Calculated properties

InVO4 [Cmcm], +0.75% biaxial strain in the (100) plane
functional: LDA
cell volume per atom: 13 Å3/atom
experimental value: unstrained InVO4 (Cmcm): volume 13.53 Å³/atom (diffraction)